First-principles data

| Crystal | Space group | Method | Result |
|---|---|---|---|
| CaThBr6 | Pmma | a hybrid's calculation of manganese's light (HSE06 ΔSCF on r2SCAN+U's structure, scaled to measurement) | Mn²⁺ photoluminescence (PL) energy 1.868 eV |
| ZnIrCl6 | R-3 | DFT (r2SCAN) | density of electronic states g(E) within roughly 0.2 eV on either side of the Fermi level 0.674 states/eV per atom |